Simulation summary

r2SCAN shifted to the HSE06 gap gives triclinic Rb2Zn(H2P2O7)2·2H2O [P-1] a n_∞ of 1.52, an electronic part of the relative permittivity (ε_el) of 2.32, an optical constant n at 589 nm of 1.53, a Δn(λ → ∞) of 0.042, a birefringence Δn at 589 nm of 0.043 and an Abbe number V_d of 86.
ensemble Monte Carlo (on r2SCAN's valleys corrected by HSE06) gives KSi3As3 [Pmn21] (bands: hse06, direction: fastest, kelvin: 300, field: 100, length: 50) (remark: with couplings borrowed from higher states) a maximum of the electron velocity–field curve of 1.07 10⁷ cm/s, a field E at which electron v_d reaches 90% of v_max of 78 kV/cm, a drift velocity of electrons in an electric field of 100 kV/cm of 1.03 10⁷ cm/s, an average carrier energy for electrons under a 100 kV/cm applied field of 0.122 eV, an average electron velocity over the first 50 nm at 100 kV/cm of 1.09 10⁷ cm/s and a MC-simulated electron mobility μ_n along the applied field of 220 cm² V⁻¹ s⁻¹.
r2SCAN+U predicts that åkermanite-type Sr2CoSi2O7 (300 K) has a lattice thermal conductivity of 2.1 W/m·K, a lattice thermal conductivity without isotope scattering of 2.1 W/m·K, a lattice thermal conductivity κ_L for 100 nm grains of 1.6 W/m·K, a lattice thermal diffusivity α_L of 1.0 mm²/s, a C_V per unit volume of 2.13 MJ/(m³ K) and a heat-capacity-weighted anharmonic linewidth-to-frequency ratio in percent of 3.7.
r2SCAN+U predicts that tetragonal actinium nickel oxide (Ac2NiO4) [I4/mmm] has a magnitude of the Ni spin magnetic moment with spin-orbit coupling of 1.61 μB.
r2SCAN+rVV10 predicts that orthorhombic AgGaTeSe [I2_12_12_1] has a hydrostatic pressure coefficient of the energy gap of 54.9 meV/GPa, a calculated band gap volume deformation potential of -2.91 eV, a calculated direct band gap deformation potential ∂E_g,dir/∂ln V of -2.91 eV and an incompressibility K of 53.0 GPa.
r2SCAN+rVV10 predicts that monoclinic thallium americium sulfide (Tl5AmS4) [C2/m] has a magnitude of the Am spin magnetic moment with spin-orbit coupling of 5.64 μB and a net spin magnetic moment including spin–orbit interaction of 5.84 μB per formula unit.
DFT (LDA) gives monoclinic lanthanum mercury hafnium arsenide (LaHgHfAs3) [P2_1/m] a calculated E_gap of 0.00 eV.
Experimentally, unstrained Ta2Se (P4/nmm) has a band gap of 0 eV (a metal, no gap). HSE06+D3(BJ) gives tetragonal tantalum selenide (Ta2Se) [P4/nmm] (-3% (001) biaxial strain) a calculated E_gap of 0.00 eV.
DFT (r2SCAN) gives orthorhombic Ba2GaSn3 intermetallic [Pmm2] a per-atom electron population of the occupied Sn(5s) states of 1.5, an occupied Sn 5s band center relative to the Fermi level of -7.53 eV, a per-atom electron population of the occupied Sn(5p) states of 3.2 and an occupied Sn 5p band center relative to the Fermi level of -2.49 eV.
PBEsol+DMFT gives hexagonal titanium magnesium nitride (Ti3MgN2) [P6_3/mmc] a maximum dynamically screened moment of a d shell in the paramagnetic state of 0.136 μB, a maximum short-time (τ = 0) d-shell moment of 1.553 μB and a m*/m_band of 1.198.
r2SCANh gives tetragonal bismuth copper selenium oxide (BiCuOSe) [P4/nmm] (r2SCAN-optimized structure) a calculated E_g^dir of 1.21 eV.
DFT (r2SCAN) gives cubic Ni2AuAg intermetallic [Fm-3m] a lowest ω_opt(Γ) (< 0 if imaginary) of 134.2 1/cm.
r2SCAN+U gives orthorhombic magnesium manganese vanadium oxide (MgMn2V2O8) [Amm2] (600 K) a 50% quantile of the κ_L-weighted phonon frequency distribution of 64 1/cm and a 90% quantile of the κ_L-weighted phonon frequency distribution of 274 1/cm.
derived from the RPA on the spins' coupling (on r2SCAN+U's orbitals) predicts that orthorhombic lithium yttrium vanadium oxide (LiYVO4) [Pnma] (remark: too small to rank the orders) has an E_FM − E_AFM for the lowest antiparallel configuration (RPA) of 1 meV per magnetic atom.
r2SCAN's bands fitted to HSE06's (with spin-orbit coupling) gives tetragonal Tl2ZnSiTe4 [I-42m] (temperature: 600, bands: hse06, carriers: holes, doping: 19) a band gap used in the calculation (HSE06 with spin-orbit coupling) of 0.74 eV.
r2SCAN+rVV10 predicts that tetragonal ordered BeTe0.5Se0.5 [I-42d] has a B_0 of 70 GPa.
r2SCAN+U predicts that Li4Mn8Fe3AlO16 [Pmmm] has a m_net per magnetic atom (spins free to rotate) of 0.27 μB.
r2SCAN+rVV10 gives monoclinic niobium palladium selenide (Nb2PdSe6) [C2/m] an imaginary part of the interband dielectric function at 3 eV of 11 and an imaginary part of the interband dielectric function at 5 eV of 9.9.
DFT (r2SCAN) gives Y2TiN2 [Pnma] a volume of 15.7 A^3/atom.
DFT (r2SCAN) gives tetragonal HfZr8 intermetallic [I4/mmm] a ρ × λ (worst axis) of 7.89 ×10⁻¹⁶ Ω m².
DFT (r2SCAN) predicts that tetragonal Sr2CaSn9 intermetallic [P4/mmm] has an imaginary part of the interband dielectric function at 0.5 eV of 185, an imaginary part of the interband dielectric function at 0.75 eV of 124, an imaginary part of the interband dielectric function at 1 eV of 86, an imaginary part of the interband dielectric function at 1.25 eV of 47, an imaginary part of the interband dielectric function at 1.5 eV of 38 and an imaginary part of the interband dielectric function at 2 eV of 18.
r2SCAN+rVV10 with HSE06 band edges predicts that Se on Hg's site in Mg2HgSe3 [Cc] (in the growth that favours it most) (remark: further charges may be stable) has a charge-state +2 formation energy (E_F at the VB maximum) of 0.60 eV, a charge-state +1 formation energy (E_F at the VB maximum) of 0.97 eV, a charge-state 0 formation energy (E_F at the VB maximum) of 1.64 eV, a charge-state -1 formation energy (E_F at the VB maximum) of 3.45 eV and a charge-state -2 formation energy (E_F at the VB maximum) of 5.22 eV.
PET-OMAD-S (machine-learned potential) gives rhombohedral yttrium nitride (Y5N) [R-3m] a VRH shear modulus G of 28.99 GPa, a VRH-averaged elastic modulus E of 72.71 GPa, a single-crystal elastic constant C11 of 107.1 GPa, a single-crystal elastic constant C12 of 31.75 GPa, a single-crystal elastic constant C13 of 18.03 GPa and a single-crystal elastic constant C33 of 96.34 GPa.
OFR2 gives triclinic yttrium bismuth scandium oxide (YBi2ScO6) [P1] (remark: doubtful: it includes the strain energy of another functional's geometry) a mixing enthalpy with respect to R-3 Y3ScO6 and R-3 Bi3ScO6 of 10.35 meV per atom.
DFT (r2SCAN) gives a neutral vacancy on the Y sublattice (V_{Y}) in trigonal yttrium gold silicide (YAuSi) [P31m] (27-atom simulation cell) a N(E) within ~0.4 eV of E_F of 0.328 states/eV per atom.
DFT (r2SCAN) predicts that EuLuGe4N7 [P63mc] has a total magnetic moment per atom of 0.54 μB per atom.
an index that was given by hand predicts that orthorhombic magnesium zinc nitride (Mg2ZnN2) [Ibca] (gap: HSE06, wavelength: 193, period: 100, width: 30, height: 150) (remark: with an index that was given by hand) has a WGP extinction ratio at 193 nm of 56.5 dB, a WGP transmittance at 193 nm of 28 %, a refractive index n of the film at 193 nm of 2.21 and a 193 nm k value of the film of 1.19.
In experiments on FeB (Pnma), the formation enthalpy is -71.2 kJ/mol (orthorhombic). B3LYP predicts that B27 iron monoboride has an E_form of -0.08 eV per atom.
HSE06 with spin–orbit coupling gives free holes in tetragonal ordered Hf0.75Ti0.25O2 [I-42m] a Seebeck coefficient at 900 K and a carrier concentration of 1e+18 cm⁻³ of 844 μV/K, a Seebeck coefficient at 900 K and a carrier concentration of 1e+19 cm⁻³ of 646 μV/K, a Seebeck coefficient at 900 K and a carrier concentration of 1e+20 cm⁻³ of 448 μV/K and a Seebeck coefficient at 900 K and a carrier concentration of 1e+21 cm⁻³ of 255 μV/K.
DFT (r2SCAN) gives rhombohedral indium titanium sulfide (InTi3S6) [R-3] a B_0 of 31 GPa.
HSE06+D3 gives BeS [P-3m1] (-3% biaxial strain in the (0001) plane, other dimensions held) (remark: without LO-TO splitting) a highest-frequency Γ mode without LO–TO splitting of 671 1/cm.
DFT (r2SCAN) gives monoclinic calcium platinum ruthenium oxide (Ca2PtRuO6) [C2/m] an E_form of -1.87 eV per atom.